Formula  Space group  System  Theory  Remark  Result  expt.
HfWMn4  F-43m  -  PBEsol+DMFT  -  Sommerfeld constant 35.088 mJ/(mol K²)  -
amorphous Si52N25C23 at 2.590 g/cm³  -  -  r2SCAN+rVV10  a learned potential made the glass  vibrational entropy at 300 K 1.43 k_B per atom; zero point energy E$_{ZP}$ 95.5 meV per atom  -
FeNb$_{2}$V  P4/mmm  -  PBEsol+DMFT  -  Sommerfeld constant 10.440 mJ/(mol K²)  -
W2Ru5Ir  I4/mmm  -  DFT-r2SCAN  -  energy above the ground-state hull 50 meV per atom; crystal binding energy relative to isolated atoms 6.91 eV/atom; density of states at the Fermi level 0.71 per eV per atom; unenhanced Sommerfeld coefficient γ 13.36 mJ/(mol K²); mass per unit volume 15.65 g/cm3; formation energy E$_{f}$ calculated with spin–orbit coupling (SOC) -0.091 eV/atom  -
amorphous As30Te59Se11  -  -  r2SCAN+rVV10  a learned potential made the glass  vibrational entropy at 300 K 5.71 k_B per atom; zero point energy E$_{ZP}$ 20.1 meV per atom  -
B$_{6}$Co$_{20}$CrTa$_{2}$  Fm$\bar{3}$m  -  a learned potential, harmonic, on a structure that the potential relaxed and DFT didn't  -  first phononic band gap edge ratio from a machine-learned interatomic potential (upper/lower, 1 when there is no gap) 1.02; MLIP zero-point energy E$_{ZPE}$ 53.2 meV per atom; MLIP vibrational entropy S$_{vib}$ at 298 K 644 J/(mol K)  -
Co$_{2}$Ni$_{3}$Pt(0001) surface  R$\bar{3}$m  thickness t = 12.4 Å  PBEsol+DMFT  -  Sommerfeld constant 160.44 mJ/(mol K²)  -
Ag$_{3}$Ga$_{2}$InSe$_{6}$  I$\bar{4}$  -  r2SCAN+rVV10  -  constant-volume heat capacity at 50 K 127 J/(mol K); constant-volume heat capacity at 100 K 215 J/(mol K); constant-volume heat capacity at 200 K 271 J/(mol K); constant-volume heat capacity at 298 K 286 J/(mol K); constant-volume heat capacity at 600 K 296 J/(mol K); constant-volume heat capacity at 1000 K 298 J/(mol K)  -
HfTa2Ru3  Cmmm  -  DFT-r2SCAN  -  energy above the ground-state hull 70 meV per atom; crystal binding energy relative to isolated atoms 7.36 eV/atom; density of states at the Fermi level 0.80 per eV per atom; unenhanced Sommerfeld coefficient γ 11.28 mJ/(mol K²); mass per unit volume 14.51 g/cm3; formation energy E$_{f}$ calculated with spin–orbit coupling (SOC) -0.515 eV/atom  -
InPS$_{2}$Se$_{2}$  P1  -  PET-OMAD-S (machine-learned potential)  -  lowest optical-branch frequency at the BZ center (negative for an imaginary mode) 59.60 1/cm; directionally averaged linear coefficient of thermal expansion (CTE) at 300 K 18.59 ppm/K; mode-averaged Grüneisen parameter at T = 300 K 0.690; C$_{p}$ at 300 K 135.78 J/(mol K); third-law entropy at 298.15 K 208.02 J/(mol K)  -
CdF$_{12}$Rb$_{2}$Zn$_{3}$  R$\bar{3}$m  -  DFT-r2SCAN  -  energy above the ground-state hull 19 meV per atom; crystal binding energy relative to isolated atoms 3.39 eV/atom; density of states at the Fermi level 0.25 per eV per atom; unenhanced Sommerfeld coefficient γ 10.6 mJ/(mol K²); mass per unit volume 4.23 g/cm3  -
BiPd$_{2}$Sr$_{2}$  Immm  -  r2SCAN+rVV10  -  energy above the ground-state hull 58 meV per atom; crystal binding energy relative to isolated atoms 3.84 eV/atom; density of states at the Fermi level 0.43 per eV per atom; unenhanced Sommerfeld coefficient γ 5.10 mJ/(mol K²); mass per unit volume 7.71 g/cm3; formation energy E$_{f}$ calculated with spin–orbit coupling (SOC) -0.753 eV/atom  -
Fe$_{4}$Hf$_{5}$Ru  P4/mmm  -  DFT-r2SCAN  -  energy above the ground-state hull 52 meV per atom; crystal binding energy relative to isolated atoms 5.95 eV/atom; density of states at the Fermi level 0.26 per eV per atom; unenhanced Sommerfeld coefficient γ 6.2 mJ/(mol K²); mass per unit volume 12.84 g/cm3; formation energy E$_{f}$ calculated with spin–orbit coupling (SOC) -0.287 eV/atom  -
AuCu3-type Pd$_{3}$Pu  Pm$\bar{3}$m  -  DFT-r2SCAN  -  energy above the ground-state hull 0.0 meV per atom; crystal binding energy relative to isolated atoms 4.60 eV/atom; density of states at the Fermi level 0.79 per eV per atom; unenhanced Sommerfeld coefficient γ 7.40 mJ/(mol K²); mass per unit volume 13.21 g/cm3; formation energy E$_{f}$ calculated with spin–orbit coupling (SOC) -0.728 eV/atom  Sommerfeld coefficient 75.2 mJ/(mol K²) (in the antiferromagnetic state, from 2 to 8 K, by relaxation calorimetry, on a polycrystal)
Pt$_{3}$V(0001) surface  P6$_{3}$/mmc  thickness t = 4.5 Å  PBEsol+DMFT  -  Sommerfeld constant 19.780 mJ/(mol K²)  -
Au$_{3}$Mg$_{3}$Sr  P6$_{3}$/m  -  DFT-r2SCAN  -  energy above the ground-state hull 80 meV per atom; crystal binding energy relative to isolated atoms 3.03 eV/atom; density of states at the Fermi level 0.28 per eV per atom; unenhanced Sommerfeld coefficient γ 4.69 mJ/(mol K²); mass per unit volume 7.72 g/cm3; formation energy E$_{f}$ calculated with spin–orbit coupling (SOC) -0.577 eV/atom  -